Simulation summary

Compound & Symmetry & Case & experiment & Method & Remark & Result \\
\hline
WC electrode on a bilayer dielectric of 2.8-nm-thick HfO₂ and 0.4-nm-thick SiO₂ with 1 nitrogen atom(s) in the oxygen plane and 3 palladium atom(s) in the contact plane & - & - & - & LDA & - & threshold voltage 0.288 V; log10 of the gate leakage -6.66 A/cm²; channel charge 6.76 10¹²/cm²; effective work function 4.49 eV; work of separation 3.64 J/m² \\
molysite (FeCl₃) & - & freestanding sheet, N = 2 layers & - & rVV10 & not the ground state & cleavage energy 0.3 J/m² \\
fcc Ca & - & under 0.5 GPa & Ca (Fm-3m) at ambient pressure: a = 5.58 Å; Ca (α fcc, Fm-3m) at ambient pressure: density = 1550 kg/m³ (298 K) & PBEsol & - & lattice constant a 5.406 Å; density 1.685 g/cm³; mean distance to the nearest neighbour 3.823 Å; shortest distance from Ca to its first shell of neighbours 3.823 Å; longest distance from Ca to its first shell of neighbours 3.823 Å; change in volume -2.628 % \\
Rh₃Ni₂Hf₃B & #189 & - & - & r2SCAN & - & volume 14 Å³ per atom \\
Pb₂Li₃ & #123 & - & - & r2SCAN & - & net moment 0.0 μB per atom \\
ordered Sc₀.₅In₀.₅N & #160 & under 2.5 GPa & - & r2SCAN+rVV10 & - & hole mass (harmonic mean over directions) 0.927 m_e \\
OsFe₂Na₄As₄ & #121 & - & - & r2SCAN+rVV10 & - & density 5.27 g/cm³; cohesive energy 3.52 eV/atom; states at Fermi level 0.38 per eV per atom \\
Th2ReOs3 & Cmcm & - & - & r2SCAN & - & states at Fermi level 0.69 per eV per atom \\
elpasolite BiNaCs₂F₆ & - & - & volume = 19.40 Å³/atom (diffraction) & r2SCAN & - & volume 19 Å³ per atom \\
ordered Sc₀.₅Ga₀.₅N & #8 & - & - & PET-OMAD-S (machine-learned potential) & - & volume 12 Å³ per atom \\
rock-salt BaTe & Fm-3m & at 2 GPa & BaTe (Fm-3m) at ambient pressure: volume = 42.62 Å³/atom (diffraction) & PBE+D3(BJ) & - & volume 40 Å³ per atom \\
hcp Y & #194 & - & - & PBE & - & lowest optical phonon at the zone centre (negative if imaginary) 87.39 cm⁻¹ \\